{"compound": "ferroelectric orthorhombic hafnium(IV) oxide", "system": "aluminum–silicon complex (Al_Hf–Si_Hf)", "method": "DFT-r2SCAN", "E_b (Al_Hf^0 + Si_Hf^0 → (Al_Hf–Si_Hf)^0, energy released on pairing) [eV]": 0.67, "E_b (Al_Hf^- + Si_Hf^0 → (Al_Hf–Si_Hf)^-, energy released on pairing) [eV]": 0.68, "E_b (Al_Hf^- + Si_Hf^2- → (Al_Hf–Si_Hf)^3-, energy released on pairing) [eV]": 0.38}
{"compound": "Sr-Ag-Al compound SrAg2Al2", "space_group": "P4/nmm, #129", "method": "DFT-r2SCAN", "stiffness matrix element C11 [GPa]": 102, "stiffness matrix element C12 [GPa]": 27.5, "stiffness matrix element C13 [GPa]": 57.9, "stiffness matrix element C33 [GPa]": 81.4, "stiffness matrix element C44 [GPa]": 30.2, "stiffness matrix element C66 [GPa]": 22.4}
{"compound": "Sc-Mn-Al compound Sc5Mn2Al4", "space_group": "Pbam, #55", "method": "DFT-r2SCAN", "spontaneous magnetization [T]": 0.34, "spin polarisation at the Fermi level [%]": -18}
{"compound": "trigonal Ti6O(0001)/cubic gallium antimonide (111)A", "method": "r2SCAN+rVV10", "remark": "this method failed a lab check: work of separation", "work of separation W_sep [J m-2]": 2.76}
{"compound": "Zr-Ni-Zn compound Zr2Ni15Zn2", "space_group": "R-3m, #166", "method": "DFT-r2SCAN", "Zr magnetic moment [μB]": -0.09}
{"compound": "cobalt palladium telluride CoPd2Te2", "space_group": "C2, #5", "method": "isotropic Eliashberg theory in PBEsol", "superconducting critical temperature T_c from the isotropic Eliashberg equations [K]": 0.2}
{"compound": "RhNiAgIn3", "space_group": "Amm2", "system": "+1% biaxial strain in the (001) plane", "method": "SevenNet-0 (machine-learned potential)", "strain energy [meV atom⁻¹]": 1.183, "average in-plane stress (tensile positive) [GPa]": 1.062}
{"compound": "cesium cerium nickel sulfide CsCeNiS3", "space_group": "Cmcm, #63", "method": "r2SCAN+rVV10", "average on-site plus induced spin moment μ_s per Ni [μB]": 1}
{"compound": "Er5As4Se", "space_group": "Immm, #71", "method": "r2SCAN+rVV10", "G-modulus [GPa]": 63, "Young's modulus of elasticity [GPa]": 154}
{"compound": "KClF2", "space_group": "R-3m, #166", "system": "(11-20) slab, d_slab = 6.5 Å", "method": "r2SCAN+D3(BJ)-ATM", "surface ionization potential [eV]": 6.52}
{"compound": "Na4Au2PBi", "space_group": "Amm2, #38", "method": "DFT (LDA)", "wavenumber of the lowest-lying optical phonon at the Brillouin zone centre (negative if imaginary) [cm-1]": 42.77}
{"compound": "U-Pt compound UPt", "space_group": "Cmcm, #63", "method": "DFT-r2SCAN", "cell volume per atom [Å³/atom]": 22.9, "measured": "volume = 21.93 Å³/atom (diffraction)"}
{"compound": "SrAlSiN3", "space_group": "P21", "method": "G0W0 with the Bethe-Salpeter equation (from r2SCAN)", "computed E_g^opt (G0W0+BSE) [eV]": 4.88, "lowest direct excitonic transition energy from G₀W₀ and the Bethe–Salpeter equation [eV]": 4.95, "computed excitonic binding energy entering the optical bandgap [eV]": 0.46}
{"compound": "P63/mmc Zr2N2S(0001) on C2/m BaBiO3(20-1)", "method": "r2SCAN+rVV10 with HSE06 band edges", "E_v(Zr2N2S) - E_v(BaBiO3) [eV]": 0.68, "E_c(Zr2N2S) - E_c(BaBiO3) [eV]": 1.52}
{"compound": "silicon(IV) chloride", "space_group": "P21/c, #14", "method": "r2SCAN+rVV10", "stiffness matrix element C44 [GPa]": 5.7, "stiffness matrix element C55 [GPa]": 5.0, "stiffness matrix element C66 [GPa]": 5.4, "stiffness matrix element C15 [GPa]": 1.4, "stiffness matrix element C25 [GPa]": -1.0, "stiffness matrix element C35 [GPa]": 0.5}
{"compound": "lanthanum indium aluminum sulfide LaIn2AlS6", "space_group": "C2/c, #15", "method": "r2SCAN+rVV10", "number of electrons in occupied 3p states per Al atom": 1.6, "number of electrons in occupied 3p states per S atom": 4.7, "sulfur 3p band centre (filled states only, valence band top at zero) [eV]": -2.07}